Simulation summary

Formula & Symmetry & Case & Functional & Remark & ΔEf [eV atom⁻¹] & measured \\
\hline
tetragonal SnBaCs2O4 & I-4 & - & r2SCAN+rVV10 & - & -2.0 & - \\
tetragonal Ta2Zr3Nd & P4/mmm & - & DFT-r2SCAN & - & 0.2 & - \\
rhombohedral AuOCl & R-3 & - & DFT-r2SCAN & - & -0.3 & - \\
tetragonal InNiPd & P4/nmm & - & DFT-HSE06 & - & -0.3 & - \\
BaPd4Sb4 & Cmcm & - & DFT-r2SCAN & - & -0.6 & - \\
monoclinic Ce4CI2BrCl2 & C2/m & - & r2SCAN+U & - & -1.7 & - \\
rhombohedral Pb3Mg2SSe4 & R3m & - & DFT-r2SCAN & - & -0.8 & - \\
orthorhombic Rh2FeTi3 & Cmmm & - & DFT-r2SCAN & - & -0.6 & - \\
orthorhombic WZr3N6 & Cmc21 & - & DFT-r2SCAN & - & -1.4 & - \\
ilmenite-type MgGeO3 & R-3 & - & r2SCAN+rVV10 & - & -2.4 & MgGeO3 (phase not stated): formation enthalpy = -1208.3 kJ/mol (298 K) \\
monoclinic Nb4C2SeSTe2 & Cm & - & rev-vdW-DF2 & doubtful: it includes the strain energy of another functional's geometry & -0.8 & - \\
monoclinic NiSr2 & C2/m & - & DFT-r2SCAN & - & 0.0 & - \\
trigonal MnNaTeO6 & P-31c & - & DFT-r2SCAN & - & -1.4 & - \\
schafarzikite (FeSb2O4) & - & - & DFT-r2SCAN & - & -1.4 & - \\
trigonal Be8SeO7 & P3m1 & - & DFT-PBEsol & - & -2.3 & - \\
Mg7Zn5O12 & P4/mmm & - & DFT-r2SCAN & - & -2.4 & - \\
triclinic C11H17NO9Zn & P1 & - & r2SCAN+rVV10 & - & -0.7 & - \\
monoclinic Hg2SiGeSe2 & Pc & - & DFT (LDA) & doubtful: it includes the strain energy of another functional's geometry & 0.0 & - \\
tetragonal Zn2Nb & I4/mmm & - & DFT-PBEsol & - & -0.1 & - \\
cubic RhV & Pm-3m & - & DFT-HSE06 & - & -0.5 & - \\
orthorhombic NbTaB3 & Amm2 & (1,1) superlattice & LAK & doubtful: it includes the strain energy of another functional's geometry & -0.8 & - \\
tetragonal GaCo2Fe & P4/mmm & - & PET-OMat-S (machine-learned potential) & - & -0.2 & GaCo2Fe (Fm-3m): formation enthalpy = -103 kJ/mol (at 298 K, by direct synthesis calorimetry) \\
antiperovskite Mn3CuN & Pm-3m & - & DFT-r2SCAN & - & -0.3 & - \\
orthorhombic Sn2CuEu & Cmcm & - & DFT-r2SCAN & - & -0.5 & - \\